R-3m CdCl2(0001) on R-3m MgAl2Se4(0001) by r2SCAN+rVV10 with HSE06 band edges => ΔE_v (CdCl2 relative to MgAl2Se4) -3.44 eV, ΔE_c (CdCl2 relative to MgAl2Se4) -0.537 eV
Cd3ZnS4 in P-43m, no. 215, S vacancy (VS) by DD-RSH-CAM => trap level E_t − E_v (2+/0) 1.68 eV, trap depth E_c − E_t (2+/0) 1.25 eV
BaAgCuPb2 in P4/nmm by PBEsol => volume per atom 25.8 A^3/atom
K2P2S6 in Immm, no. 71 by r2SCAN and r2SCAN+rVV10 => ε(0) 7.2
MnPaSbO6 in P-31c, no. 163 by r2SCAN+U => computed lowest direct bandgap 2.90 eV, computed energy gap including spin-orbit interaction 2.72 eV
Pt3Al in I4/mcm, (101) surface, ending in Pt over PtAl by r2SCAN => workfunction 5.15 eV
FrK2NbO4 in I-42m, no. 121 by PET-MAD-S 1.6 (machine-learned potential) => elastic stiffness constant C44 5.48 GPa, isotropic Poisson ratio (VRH) 0.377, v_L (polycrystal) 3.315 km s⁻¹, S-wave velocity of the polycrystalline material 1.472 km s⁻¹, elastic Debye temperature θ_D 176.0 K
TaV5N3 in Cm by r2SCAN => computed energy gap 0.00 eV
ZrSnGe2 in Imma, no. 74 by r2SCAN => formation enthalpy -0.40 eV atom⁻¹
RbK4AgO2Te in P4/mmm, no. 123 by PBEsol => Hill-averaged shear modulus G_H 11.08 GPa, Young's modulus (Voigt–Reuss–Hill average) 28.77 GPa, elastic stiffness constant C11 42.43 GPa, elastic stiffness constant C12 10.22 GPa, elastic stiffness constant C13 14.17 GPa, elastic stiffness constant C33 53.92 GPa
Y2Pt4Ga3Al in P-4m2, no. 115 by r2SCAN => g(E_F) 0.55 per eV per atom
Y4Rh2Pd in I-42d, no. 122 by r2SCAN => ρλ along the worst axis 41.9 ×10⁻¹⁶ Ω m²
YMg2Cr3S8 in R-3m, at 600 K by r2SCAN => κ_lat (a axis) 5.3 W/m-K, κ_L along b 5.3 W/m-K, phonon thermal conductivity parallel to c 5.6 W/m-K
Ca2ZnP2 in Cmc21 by r2SCAN => ΔE_hull 0.0 meV atom⁻¹, atomization energy per atom 3.64 eV atom⁻¹, D_calc 3.14 g/cm³
Pt6AgAuB2 in P6/mmm, no. 191 by r2SCAN => 400–700 nm absorption cross section per volume of a sphere in water in the small-particle limit 20 μm²/μm³, 700–1350 nm absorption cross section per volume of a sphere in water in the small-particle limit 3.8 μm²/μm³
NaLiCa2AsP in Pmm2, 1 + 1 superlattice by PET-OMat-S (machine-learned potential) => formation enthalpy -0.89 eV atom⁻¹
TlFeCl3 in C2/c, no. 15 by r2SCAN+U+rVV10 shifted to the HSE06 gap => refractive index at 589 nm for light polarized along b 2.04, real part of the refractive index at 589 nm with the electric field 30° off the a axis 2.04, refractive index n for 589 nm light polarised at 35° to the c axis 2.07
SiO2(amorphous)/HfO2(largely crystalline) with a layer of 50% Ce–50% Ge mixed oxide by r2SCAN with HSE06's opening (remark: a learned potential made the glass) => computed slab energy gap (E_c − E_v) 2.726 eV
Cs2FeBrF6 in I4/mmm, +2.4% uniaxial strain along [110] by r2SCAN => magnetization M 0.50 Bohr magnetons per atom
Sr4Rh2Au2CN in I4/mmm by GAM => formation enthalpy -0.24 eV atom⁻¹
ScTi3Sb4 in Fmmm by r2SCAN+rVV10 => computed energy gap 0.00 eV
Y3Mg2Zn2 in C2/m by r2SCAN => Re ε_r at 633 nm wavelength -1.1, optical dielectric constant (imaginary part, 633 nm) 16
CdI2-type NiO2, H in an interstitial position (H_i) by r2SCAN+rVV10 with HSE06 band edges (remark: further charges may be stable) => ZPL energy for hole capture by the 0 charge state 2.08 eV, structural relaxation energy after a defect of charge 0 captures a hole 0.36 eV, mean energy of the phonons coupled to hole capture by a centre of charge 0 58 meV, lower bound on the electron–phonon coupling strength (Huang–Rhys S) for hole capture at defect charge 0 6.2, classical hole capture barrier (q = 0) 2.08 eV, vertical emission energy for radiative hole capture by the 0 state 1.72 eV
Y2OsO6 in P42/mnm, no. 136 by HSE06 => computed lowest direct bandgap 0.79 eV
Au2ZnGa2 in P-3m1, no. 164 by r2SCAN => formation enthalpy -0.17 eV atom⁻¹
AlBP2 in P-4m2, no. 115, -1% strain applied along the [110] axis by PBEsol => computed energy gap 0.38 eV
KRuF6 in R-3m, no. 166, (10-10) surface plane by r2SCAN => surface formation energy 0.14 J m⁻²
LiCaAlF6 in P-31c, no. 163, for T = 300 K by r2SCAN => 50% thermal conductivity accumulation frequency 71 1/cm, 90% thermal conductivity accumulation frequency 179 1/cm
NiCu2Sn4 in C2/m, no. 12, -1% strain applied along the [001] axis by r2SCAN => volume per atom 18.9 A^3/atom
RbAcCuO3 in C2/m by r2SCAN => magnetization M 0.00 Bohr magnetons per atom
theta-Al2Cu by r2SCAN => volume per atom 14.4 A^3/atom; vs measured: volume 14.96 Å³/atom (diffraction)
brannerite-type ZnV2O6 in C2/m, no. 12, O interstitial (O_i) by r2SCAN with HSE06 band edges => zero-phonon transition energy for electron capture by the q = +1 defect 2.44 eV, lattice reorganization energy λ (e⁻ capture, initial q = +1) 1.12 eV, average phonon energy ⟨ħω⟩ for electron trapping at a defect of charge +1 81 meV, lower-bound estimate of the Huang–Rhys parameter S for electron trapping in charge state +1 13.8, classical CC-diagram barrier to nonradiative electron trapping by a defect of charge +1 0.39 eV, peak photon energy emitted if electron capture by the +1 charge state is radiative 1.32 eV